DFT results

At the r2SCAN level, BaGa2Ge2Sr2 (Immm) shows a room-temperature resistivity of 92 uOhm cm.

At the r2SCAN level, GeHf (Fm-3m) shows a room-temperature resistivity of 24 uOhm cm. Measurements on GeHf (Pnma) find a resistivity of 160 μΩ cm (polycrystal, 293 K, four-probe).

At the r2SCAN level, La3Mg2Ag3In (Amm2) shows a room-temperature resistivity of 88 uOhm cm.

According to PBEsol, CLa2 (P-3m1) (with the lattice vectors of Y2C) has a room-temperature resistivity of 59 uOhm cm.

According to r2SCAN, cubic Laves phase lanthanum dialuminide has a room-temperature resistivity of 50 uOhm cm.

According to PBEsol, AuCuInZr (F-43m) has a room-temperature resistivity of 27 uOhm cm.

According to r2SCAN, LaPt (Cmcm) has a room-temperature resistivity of 18 uOhm cm.

According to PBEsol, Ge4Sc5 (Pnma) has a room-temperature resistivity of 160 uOhm cm.